Crystal	Symmetry	System	lab value	Theory	Remark	Result
CaO2 (001) [I4/mmm] on a ZnO (10-10) [P6_3mc] substrate	-	-	-	r2SCAN+rVV10	-	separation work 0.883 J/m^2; minimum distance across the interface d_min 2.36 Å; interfacial dipole energy -0.708 eV
monoclinic LaY3O6 (lanthanum yttrium oxide)	C2	-	-	DFT-r2SCAN	-	valence-band separation E_v1 − E_v2 0.03 eV
tetragonal intermetallic HfAg5	P4/mmm	ε_biax = +2% in the (001) plane, all other strains zero	-	DFT-HSE06	-	lowest optical phonon frequency at Γ (imaginary shown as negative) 46.87 1/cm
junction between In0.3125Al0.6875As0.3125P0.6875 and GaAs (substrate: GaAs(110))	-	-	-	HSE06 + spin-orbit coupling	-	valence-band edge of the first layer above that of the second layer -0.675 eV; theoretical band gap E_g of the first layer 2.044 eV; theoretical band gap E_g of the second layer 1.304 eV
RbScCr2O8	P-3m1	-	-	DFT-r2SCAN	has imaginary modes	wavenumber of the highest-lying longitudinal polar phonon 1045 1/cm
zinc-blende AlAs	F-43m	-	formation enthalpy = -120 kJ/mol, or -0.61 eV/atom (298 K, thermochemical tables)	the RPA on formation and cohesion (on r2SCAN's orbitals)	-	formation energy from exact exchange plus RPA correlation (EXX+RPA) -0.66 eV per atom
full-Heusler HfNi2Sn	Fm-3m	(110)-oriented surface, 4.4 Å thick layer	-	DFT-HSE06	-	DOS within ~0.2 eV of E_F 0.522 states/eV per atom
Ca2Ru2B2C	C2/m	-	-	DFT-r2SCAN	-	ρλ product along the least favorable axis 47.5 ×10⁻¹⁶ Ω m²
orthorhombic intermetallic Au4In3Ga4	Immm	-	-	DFT-r2SCAN	-	d_NN(Au–Ga) 2.59 Å; d_NN(Au–In) 2.85 Å; minimum In–In interatomic distance 3.02 Å
La3HfBi5	P63/mcm	-	-	r2SCAN+rVV10	-	g(E_F) 0.34 per eV per atom
orthorhombic intermetallic V2Pd8Cu	Immm	-	-	DFT-r2SCAN	-	avg. Bader vol. (V) 9.5 Å^3; avg. Bader vol. (Pd) 16.5 Å^3; avg. Bader vol. (Cu) 11.4 Å^3
BaOCl	C2/m	-	-	MACE-MPA-0+D3(BJ) (machine-learned potential)	-	Voigt–Reuss–Hill shear modulus 11.72 GPa; E_Hill 31.17 GPa; ν_H 0.329
Ba3Mg2In	Cmmm	-	-	DFT-r2SCAN	-	second-order elastic constant C44 19.7 GPa; second-order elastic constant C55 19.1 GPa; second-order elastic constant C66 3.4 GPa
orthorhombic SrZrSi2O7	Cmcm	-	-	vdW-DF-cx	doubtful	electron effective mass m* 1.81 m0
orthorhombic PbGe2Si5	Pmm2	-	-	MACE-MPA-0 (machine-learned potential)	without LO-TO splitting	ω_max(Γ) 397 1/cm
monoclinic HfTa3N6 (hafnium tantalum nitride)	P2_1/m	-	-	DFT-r2SCAN	-	magnetic moment 0.00 Bohr magnetons per atom
monoclinic C5H6N4O3	P2_1/c	-	-	r2SCAN+rVV10	-	valence-band separation E_v1 − E_v2 0.00 eV
Fm-3m ZrN(100) on P-62m SrAs(10-10)	-	-	-	r2SCAN+rVV10	this method failed a lab check: work of separation	separation work 1.24 J/m^2
MnCoZn2	I4/mmm	at 9 GPa	-	DFT-HSE06	-	theoretical energy band gap 0.00 eV
tetragonal hafnium orthosilicate (HfSiO4)	I4_1/a	lattice fixed to that of TiSiO4	-	DFT-HSE06	-	theoretical lowest direct bandgap 7.168 eV
tetragonal intermetallic CaYPt2	P4/mmm	-	-	RPA@r2SCAN	-	enthalpy of formation -1.08 eV per atom
triclinic CdBiSb (cadmium bismuth antimonide)	P1	antimony-121 Mössbauer spectra	-	r2SCAN+rVV10	-	mean IS (vs. InSb) -1.98 mm/s
LiBa2AlO4	P21/m	-	-	DFT-r2SCAN	-	volume per atom 15.3 Å3/atom
FrBa2Co2F9	R3m	-	-	r2SCAN+U	-	VB effective density of states at 300 K 4.3e+21 per cm³; ΔE to next VB (same spin) 0.00 eV; splitting between the highest spin-up and highest spin-down valence states 0.00 eV